Task: estimate the PBEsol result for AgCu2PTe4 (space group Aem2) (remark: doubtful: it relaxed to a cell whose proportions differ from the given one's by over 8%).
Answer: cell volume per atom 26 Å^3/atom

Task: estimate the r²SCAN+rVV10 result for L12 Fe3Ge.
Answer: cell volume per atom 12 Å^3/atom
As measured, Fe3Ge (P63/mmc) has a volume of 12.21 Å³/atom (diffraction).

Q: What does LDA give for ordered FeRh2In0.5Ga0.5 (space group #123)?
A: The cell volume per atom is 14 Å^3/atom.

Task: estimate the r2SCAN result for SnO(SeO3) (space group #46).
Answer: cell volume per atom 15 Å^3/atom

Q: What does PBEsol give for SrRhZn (space group #74)?
A: The cell volume per atom is 19 Å^3/atom.

Task: estimate the HSE06 result for LiNbOsPb (space group F-43m).
Answer: cell volume per atom 16 Å^3/atom

Q: What does SevenNet-l3i5 (machine-learned potential) give for Cs2ScInO4 (space group #10)?
A: The cell volume per atom is 17 Å^3/atom.

Q: What does WC give for SrCaAgBi (space group F-43m)?
A: The cell volume per atom is 29 Å^3/atom.

Q: What does r²SCAN+SOC give for TiTaC (space group #11)?
A: The cell volume per atom is 13 Å^3/atom.

Q: What does r²SCAN+rVV10 give for SnAs2Se4 (space group #166)?
A: The cell volume per atom is 24 Å^3/atom.

Task: estimate the r2SCAN result for PbSnO4 (space group I-4m2).
Answer: cell volume per atom 15 Å^3/atom

Task: estimate the r2SCAN result for CPb3 (space group #59).
Answer: cell volume per atom 29 Å^3/atom

Q: What does LDA give for PtN2 (platinum pernitride) (space group #205)?
A: The cell volume per atom is 9 Å^3/atom.

Task: estimate the r2SCAN result for ordered Ga0.5Al0.5Sb (space group #160).
Answer: cell volume per atom 29 Å^3/atom

Q: What does r²SCAN+U give for Lu2VO5 (space group #11)?
A: The cell volume per atom is 13 Å^3/atom.

Q: What does r2SCAN give for PbGe4SiN8 (space group #82) (-0.8% uniaxial strain along [001])?
A: The cell volume per atom is 12 Å^3/atom.

Q: What does PBEsol give for BeTe (space group Fm-3m)?
A: The cell volume per atom is 19 Å^3/atom.

Q: What does r2SCAN give for FeB (iron monoboride) (space group #141)?
A: The cell volume per atom is 8 Å^3/atom.
Measurements on FeB (Pnma) find a volume of 8.23 Å³/atom (300 K, diffraction).

Task: estimate the r²SCAN+U result for NaMnAs2O7 (space group C2).
Answer: cell volume per atom 12 Å^3/atom

Task: estimate the r2SCAN result for Ba3Mo2As4 (space group Pnma).
Answer: cell volume per atom 29 Å^3/atom

Task: estimate the r2SCAN result for InAl(BO3)2 (space group R-3).
Answer: cell volume per atom 9 Å^3/atom

Task: estimate the HSE06 result for MnCu4In (space group F-43m).
Answer: cell volume per atom 14 Å^3/atom

Q: What does r2SCAN give for Te20O41 (space group P1)?
A: The cell volume per atom is 16 Å^3/atom.

Task: estimate the r²SCAN+rVV10 result for BaInSb (space group Pnma).
Answer: cell volume per atom 36 Å^3/atom